We ran r2SCAN + spin-orbit coupling on η-Ta2N3 [Pnma] (remark: The undoped crystal's own electrons and holes change the coefficient by 10 μV/K or more up to 10²¹ per cm³ at 300 K, up to 10²¹ at 600 K and up to 10²¹ at 900 K, and the second set's often at heavier doping and lower temperature too. Those values hang on the overlap, and on giving electrons and holes the same relaxation time. r2SCAN can close a real gap. HSE06 gives these bands no gap) and found that its c-axis Seebeck coefficient αc (undoped, T = 300 K) is 14 μV/K, its c-axis Seebeck coefficient αc (undoped, T = 600 K) is 34 μV/K and its c-axis Seebeck coefficient αc (undoped, T = 900 K) is 53 μV/K.

We ran r2SCAN+U on NiGa(BO3)2 [P-1] and found that its 1D u_rms(Ni) at 0 K is 0.034 angstrom, its 1D u_rms(Ga) at 0 K is 0.036 angstrom, its 1D u_rms(B) at 0 K is 0.050 angstrom and its 1D u_rms(O) at 0 K is 0.051 angstrom.

We ran r2SCAN+rVV10 on CrP2S6 [R3] and found that its shortest P–S bond length is 2.03 angstrom and its shortest Cr–S bond length is 2.41 angstrom.

We ran r2SCAN+rVV10 on C7H6N2O5 [Cc] and found that its ΔE(VB1–VB2) is 0.00 eV.

We ran r2SCAN+U on FeVAsO6 [P42nm] and found that its Neel temperature is 63 K, its mean-field transition temperature TMF is 188 K, its paramagnetic Curie–Weiss temperature is -108 K, its magnon bandwidth W is 106 meV, its maximum magnon velocity v_max is 5.1 km/s and its slowest magnon speed is 1.5 km/s.

When K4B10O15(OH)4(11-1) [C2/c] (K termination above a half layer of K2H2 and O) is calculated with DFT-r2SCAN, the surface energy σ is 0.47 J/m2.

When SrCaTiO4 [I4mm] is calculated with DFT-HSE06, the calculated Eg is 3.48 eV.

When SrSnN2 [I-42d] is calculated with PBEsol+D3(BJ), the volume per atom is 16.3 A^3/atom.

When Na2Li2CaP2 [R-3m] is calculated with DFT-PBEsol, the static εr is 15.9.

When C5H6O4Zn [P2/c] is calculated with r2SCAN + spin-orbit coupling, the spin-splitting energy ΔE (VB) is 0.00 meV, the spin-splitting coefficient αVB is 0.00 eV Å, the conduction-electron spin splitting is 0.00 meV and the k-linear conduction-band spin-splitting coefficient is 0.00 eV Å.

When AgCu2NbSe4 [P-42m] (at 600 K) is calculated with r2SCAN+rVV10, the median mean free path of heat-carrying phonons is 51 nm, the v_median of heat-carrying phonons is 1.7 km/s and the median lifetime of the phonons responsible for heat conduction is 28 ps.

When Co2FeGa [Fm-3m] (gap: HSE06, wavelength: 193, period: 100, width: 30, height: 150) is calculated with r2SCAN, with independent particles, the Re(ñ) of the film at 193 nm is 1.71 and the film extinction coefficient at 193 nm is 1.54.

When tetragonal MoGe2(100) (9.9 Å film) is calculated with DFT-r2SCAN, the ⟨dNN⟩ is 2.637 angstrom, the extent of the slab's atomic coordinates along the surface normal is 8.325 angstrom and the minimum interatomic distance is 2.571 angstrom.

We ran DFT-r2SCAN on Ce2Te7O17Cl2 [P2/c] and found that its electron density-of-states effective mass is 41 m₀, its electron effective density of states (Nc) at 300 K is 6.6e+21 cm^-3, its energy separation to the next conduction band is 0.00 eV, its mh* is 2.4 m₀, its hole DOS mass mdh is 3.6 m₀ and its effective density of states in the valence band at 300 K is 1.7e+20 cm^-3.

When CaCuAs [P63/mmc] (at 600 K) is calculated with DFT-r2SCAN, the κph ∥ a is 3.1 W/(m K), the b-axis lattice thermal conductivity is 3.1 W/(m K) and the c-axis phonon thermal conductivity kph is 1.6 W/(m K).

We ran rev-vdW-DF2 on In4Ga2Te3Se3 [P3m1] (remark: doubtful: the gap is so narrow that the bands may be crossed or inverted) and found that its calculated minimum direct band gap is 0.044 eV.

When Cs2SrCeO4 [P2/m] is calculated with r2SCAN + spin-orbit coupling, the spin-splitting energy ΔE (VB) is 0.00 meV, the spin-splitting coefficient αVB is 0.00 eV Å, the conduction-electron spin splitting is 0.00 meV and the k-linear conduction-band spin-splitting coefficient is 0.00 eV Å.

When MnCoNiMg [F-43m] is calculated with DFT-PBEsol, the second-order elastic constant C12 is 120.1 GPa, the second-order elastic constant C44 is 108.5 GPa, the largest local magnetic moment (spin contribution) is 2.864 μ_B, the Voigt-Reuss-Hill Poisson ratio ν_VRH is 0.283, the polycrystalline longitudinal elastic wave velocity vl is 6.083 km/s and the transverse acoustic velocity vT in polycrystalline form is 3.347 km/s.

When Tl4Pt2S2TeSe [Cm] is calculated with DFT-r2SCAN, the wavenumber of the lowest-lying optical phonon at the Brillouin zone centre (negative if imaginary) is 15.93 cm⁻¹.

We ran r2SCAN+rVV10 on K2Na2Sn3S8 [C2/c] and found that its Vzz at the K nucleus is 1.66 ×10²¹ V/m², its asymmetry parameter of the electric field gradient at K is 0.87, its unsigned quadrupole coupling constant (QCC) of K is 2.42 MHz, its highest K NQR frequency is 1.35 MHz, its Vzz at the Na nucleus is 1.30 ×10²¹ V/m² and its asymmetry parameter of the electric field gradient at Na is 0.17.

When Cu15Si4(211) [I-43d] is calculated with DFT-r2SCAN, the surface energy σ is 1.59 J/m2.

When holes in Sn2TeS6 [P-31m] is calculated with HSE06 + spin-orbit coupling, the peak relaxation-time-normalized power factor at 300 K is 6.0 ×10¹⁰ W/(m K² s), the peak relaxation-time-normalized power factor at 600 K is 18 ×10¹⁰ W/(m K² s) and the peak relaxation-time-normalized power factor at 900 K is 33 ×10¹⁰ W/(m K² s).

When SrCu10In [Pmmm] is calculated with DFT-r2SCAN, the electronic density of states at the Fermi level N(EF) is 0.34 per eV per atom.

We ran r2SCAN+rVV10 on Fr3Rb2Br5 [C2/m] and found that its effective mass of electrons at an angle of 15° to the normal of the ab plane is 0.37 m₀ and its electron mass transverse to that direction is 0.35 m₀.

When Ni2Cu5Ga [Pbam] is calculated with DFT-r2SCAN, the ρ × λ (worst axis) is 15.8 ×10⁻¹⁶ Ω m².

We ran DFT-r2SCAN on Ca3Ni4Al2 [C2/m] and found that its heat of formation is -0.33 eV atom⁻¹.

We ran MS2 on α-KHF2 and found that its volume per atom is 13.5 A^3/atom. Experiment gives it a volume of 13.68 Å³/atom (diffraction).

When Mg7MnO6(AsO4)2 [P3] is calculated with r2SCAN+U+rVV10, the volume per atom is 10.7 A^3/atom.

We ran RPA+ on HSE06's orbitals on H diffusing interstitially in rhombohedral YOF (singly positive) (remark: this method missed its lab check) and found that its activation energy for migration in the (0 0 1) plane is 0.44 eV.

When NdPtSn [Pnma] is calculated with DFT-r2SCAN, the reflectance at a wavelength of 450 nm is 41 %, the reflectance at a wavelength of 550 nm is 41 %, the reflectance at a wavelength of 633 nm is 47 % and the reflectance at a wavelength of 650 nm is 49 %.

We ran r2SCAN+U+rVV10 on MnAmI6 [C2/m] and found that its magnitude of the Mn spin magnetic moment with spin-orbit coupling is 4.55 μ_B and its magnitude of the Am spin magnetic moment with spin-orbit coupling is 5.69 μ_B.

When BaCaMg [I4mm] is calculated with PET-OMat-S (machine-learned potential) (remark: without LO-TO splitting), the highest phonon wavenumber at q = 0 (without LO–TO splitting) is 168 cm⁻¹.